Computed values

crystal, space group, case, method, remark, result, measured
CsBeF3, Pnma, -, r2SCAN, -, average self-force constant of Cs 36 N/m; average self-force constant of Be 301 N/m; average self-force constant of F 139 N/m, -
Mg2ScSn, P4/mmm, -, r2SCAN, -, lowest ω_opt(Γ) (< 0 if imaginary) 142.8 cm^-1, -
AgMgGaTe₃, No. 8, (0 1 0) face, r2SCAN, -, E_vac − E_VBM 5.40 eV, -
BiCuOSe, P4/nmm, N on O's site, r2SCAN with HSE06 band edges, -, E(1-/0) - E_VBM 0.00 eV; E_CBM - E(1-/0) 1.13 eV, -
Sr₃Ta₆Si₄O₂₆, No. 189, hole self-trapping, r2SCAN, -, polaron stabilization energy 1.05 eV; trap level above the valence band edge 2.65 eV; lattice distortion energy 1.60 eV, -
Heusler Ni₂HfGa, -, -, PBEsol+SOC, -, unscreened plasma frequency 4.2 eV; root mean square electron velocity on the Fermi surface 0.36 ×10⁶ m/s; N(E_F) for both spins 0.71 per eV per atom; λ_ep 0.87; transport e-ph coupling strength (λ_tr) 0.94; phonon energy at which the cumulative transport electron-phonon coupling reaches half its total 7.2 meV, -
TiCd, No. 129, -, r2SCAN, -, zz component of the Ti electric-field-gradient tensor in its principal axis system -0.99 ×10²¹ V/m²; η of the EFG at Ti 0.00; unsigned quadrupole coupling constant (QCC) of Ti 5.92 MHz; Ti NQR frequency ν_NQR (highest line) 1.27 MHz; zz component of the Cd electric-field-gradient tensor in its principal axis system -5.42 ×10²¹ V/m²; η of the EFG at Cd 0.00, -
rubidium lanthanum tungstate (RbLaW₂O₈), No. 12, "O vacancy, Wyck. 4i, x/a = 0.49, y/b = 0, z/c = 0.65", r2SCAN with HSE06 band edges, -, zero-phonon line for hole capture in charge state +1 3.03 eV; lattice relaxation energy for hole capture by the +1 charge state 1.21 eV; avg. phonon energy (h⁺ capture at q = +1) 52 meV; lower-bound Huang-Rhys factor for capture of a hole by the defect with charge +1 23.3; classical hole capture barrier (q = +1) 0.68 eV; emission maximum assuming radiative hole capture by a center of charge +1 1.81 eV, -
orthorhombic BiSbSe3, Pnma, carriers: electrons, "PBEsol, with the gap widened to HSE06's", -, optical dielectric constant ε_∞ with the gap opened to match HSE06 15.6; static dielectric constant with the band gap corrected to the HSE06 value 66.1, -
Y₄AgInO, No. 63, -, r2SCAN, -, ε_2 at 0.5 eV excluding the intraband (Drude) term 17; ε_2 at 0.75 eV excluding the intraband (Drude) term 37; ε_2 at 1 eV excluding the intraband (Drude) term 35; ε_2 at 1.25 eV excluding the intraband (Drude) term 32; ε_2 at 1.5 eV excluding the intraband (Drude) term 26; ε_2 at 2 eV excluding the intraband (Drude) term 17, -
zinc-blende SiGe, F-43m, "Ga on Si's site next to interstitial F, an ordered alloy", HSE06, Ga_Si–F_i can rearrange into a lower defect; F_i can rearrange into a lower defect, "pairing energy (Fermi energy at the conduction band edge, energy cost of separating the pair) -0.36 eV", -
Li₃Dy, No. 225, lattice fixed to that of Mg₃Dy, PBEsol, -, average nearest-neighbor distance 3.149 Å; ⟨d⟩ from the Li site to its 8 NNs 3.149 Å, -
Ba₂(TeO₂)(TeO₃), No. 6, -, r2SCAN, signs depend on the cell's orientation, piezoelectric matrix element d11 (strain-charge form) -9.7 pC/N; piezoelectric matrix element d12 (strain-charge form) 3.5 pC/N; piezoelectric matrix element d13 (strain-charge form) 2.4 pC/N; piezoelectric matrix element d15 (strain-charge form) -1.6 pC/N; piezoelectric matrix element d24 (strain-charge form) 36.8 pC/N; piezoelectric matrix element d26 (strain-charge form) -40.2 pC/N, -
Au2SbAs, R-3m, -, r2SCAN, -, dip position in the reflection spectrum 490 nm; reflectivity at the dip wavelength 72 %, -
BaO/Al₂O₃-doped HfO₂ glass (12.6 mol% BaO and 4.7 mol% Al₂O₃), -, -, r2SCAN, a learned potential made the glass, static dielectric constant ε_0 17.148, -
amorphous As24Se68Te8, -, -, r2SCAN+rVV10, a learned potential made the glass, high-frequency dielectric constant ε_∞ 8.93; static dielectric constant ε_0 14.4, -
Zr₃Ni, No. 123, -, LDA+SOC, -, density of states N(E) averaged over approximately E_F ± 0.2 eV 0.763 states/eV per atom; ⟨v_F⟩ 3.531 10⁵ m/s, -
SrAg₂Se₂, No. 164, -, r2SCAN, -, lowest ω_opt(Γ) (< 0 if imaginary) 50.74 cm^-1, -
lithium peroxide (LiO), No. 187, -, OFR2, -, computed band-gap energy 1.70 eV, "LiO (P63/mmc): optical gap = 3.0 eV (powder, 295 K, UV/Vis diffuse reflectance)"
CuAu-I-type platinum manganese (001)/tetragonal copper zinc germanium selenide (001) interface, -, -, r2SCAN+rVV10, this method failed a lab check: work of separation, W_sep 1.94 J m⁻², -
Hf₃Rh₆Zn₂Ga, No. 71, 10 GPa, PBEsol, without LO-TO splitting, maximum zone-center phonon frequency (no LO-TO splitting) 230 cm^-1, -
cubic zinc telluride, -, -, rVV10, -, shear modulus of a randomly oriented polycrystal 21.2 GPa; aggregate Young's modulus 54.8 GPa; polycrystalline Poisson's ratio ν 0.291; elastic modulus C11 61.8 GPa; elastic modulus C12 34.7 GPa; elastic modulus C13 34.7 GPa, "shear modulus = 23.4 GPa, Young's modulus = 60 GPa (polycrystal, 298 K), Poisson's ratio = 0.3, C11 = 72.2 GPa (cubic), C12 = 40.7 GPa (300 K)"
AlN, R3m, -, r2SCAN shifted to the HSE06 gap, -, zero-frequency electronic refractive index 2.00; clamped-ion dielectric permittivity ε(∞) 4.01; refractive index at 589 nm 2.04; zero-frequency electronic birefringence Δn(0) 0.016; birefringence (λ = 589 nm) 0.018; V-number 42, "AlN (P63mc): refractive index = 2.15 (at 413.3 nm), electronic permittivity = 4.6"
Ba₃In₂O₆, No. 139, "ε_[100] = +0.75%, uniaxial", r2SCAN, -, effective mass of electrons 0.35 m_0, -